DFT results

r2SCAN+rVV10 gives Li$_2$CO$_3$ in C2/m a bulk modulus of 43 GPa. When Li2CO3 (C2/c) is measured, the bulk modulus is 31.5 GPa (powder, high-pressure neutron diffraction).
r2SCAN gives ScV$_2$B$_6$ in P6/mmm a bulk modulus of 255 GPa.
PBE predicts that NaCl has a bulk modulus of 24 GPa. Measurements on NaCl (Fm-3m) find a bulk modulus of 23.8 GPa (adiabatic).
PET-OMAD-S (machine-learned potential) gives B2NAs in P-4m2 a bulk modulus of 196 GPa.
PBEsol gives In$_2$AlN$_3$ in P$\bar{3}$m1 (-2.4% [0001] uniaxial strain) a bulk modulus of 215 GPa.
PBEsol gives zinc blende CdSe in F$\bar{4}$3m a bulk modulus of 52 GPa. When CdSe (P63mc) is measured, the bulk modulus is 53.2 GPa (ultrasonics).
PBEsol gives B2 ScAg in Pm$\bar{3}$m a bulk modulus of 92 GPa.
r2SCAN+D4 gives ordered InP$_{0.5}$As$_{0.5}$ in R$\bar{3}$m a bulk modulus of 81 GPa.
PBEsol gives RuPd in P4/mmm a bulk modulus of 273 GPa.
PBE gives CeCo2Ge2 in I4/mmm a bulk modulus of 116 GPa.
PBEsol gives A15 Nb3Pb in Pm-3n a bulk modulus of 170 GPa.
r2SCAN gives TiCu$_4$Be in Cmc2$_1$ a bulk modulus of 159 GPa.
PBEsol gives Sc$_2$AlN$_3$ in I4/mmm a bulk modulus of 218 GPa.
r2SCAN gives Na2PdC2 in P-3m1 a bulk modulus of 49 GPa.
r2SCAN gives Pt$_3$O$_4$ in Pm$\bar{3}$n a bulk modulus of 240 GPa.
PBEsol predicts that CsAu in Pm$\bar{3}$m has a bulk modulus of 15 GPa.